Formula, Space group, System, Theory, Result, observed
K2U(PO4)2, "P-3, No. 147", -, r²SCAN+U shifted to the HSE06 gap, onset of direct absorption at 1 per μm 4.08 eV; calculated onset above band gap 0.52 eV; onset of direct absorption at 10 per μm 6.21 eV; direct absorption at 589 nm 0.00 per μm; efficiency of an ideal solar cell 0.5 μm thick by direct absorption 0.1 %, -
YNiSn, Pnma, -, r2SCAN meta-GGA, states at Fermi level with spin-orbit coupling 0.52 per eV per atom, -
K3Bi2PaO9, P-3m1, -, r2SCAN meta-GGA, mean electron effective mass 0.26 electron masses, -
ZnP2(010) slab, "Pna2_1, No. 33", 7.6 Å thin film, PET-MAD-S 1.6 (machine-learned potential), surface energy 1.21 J/m², -
CdLu2SiO6, "R-3, No. 148", -, HSE06 hybrid DFT, lowest optical phonon at the zone centre (negative if imaginary) 109.1 cm⁻¹, -
Ir(001) on top of ZnAl2O4(001) (spinel type), -, -, r²SCAN+rVV10 with HSE06 band edges, electron barrier 2.86 eV, -
BaAuGe, "P2_13, No. 198", "indium incorporated on the gold sublattice, 1 out of 8", DFT (PBEsol), density of states within about 0.4 eV of the Fermi level 0.485 states/eV per atom, -
ZnWN2, "P6_3mc, No. 186", at 300 kelvin, r2SCAN meta-GGA, cubic forces at classical thermal displacements percent of harmonic 11; four phonon percent of heat carrying phonons scattering 10; tunnelling percent of conductivity 0.00, -
Y4CoCuS2, "Amm2, No. 38", "biaxial ε∥ = -3%, (001) plane", r2SCAN meta-GGA, volume 20.3 Å³ per atom, -
YScS, Pmmn, -, r2SCAN meta-GGA, states at the Fermi level 0.62 per eV per atom, -
CaCd4O5, I4/m, -, r2SCAN meta-GGA, hole mass (in the ab plane) 2.5 m_e; hole mass (along c) 0.74 m_e, -
ordered Hf0.75Zr0.25, "Pmm2, No. 25", using the Sc3Zr cell parameters, optB88-vdW, density of states within about 0.2 eV of the Fermi level 0.896 states/eV per atom; mean Fermi velocity 3.257 10⁵ m/s, -
Ni3ZnAg2Cu9, "Cm, No. 8", -, HISS, density of states within about 0.4 eV of the Fermi level 0.310 states/eV per atom, -
K2SrF4, "Pbam, No. 55", -, the RPA on formation and cohesion (on r²SCAN's orbitals), formation energy by the RPA -3.42 eV per atom, -
Y3NbO7, "P-1, No. 2", -, r2SCAN meta-GGA, energy above hull 7 meV/atom; cohesive energy 7.16 eV/atom; density 5.37 g/cm³, -
LiSb3O8, C2/m, -, r2SCAN meta-GGA, volume 13.1 Å³ per atom, LiSb3O8 (P21/c): volume 11.20 Å³/atom (diffraction)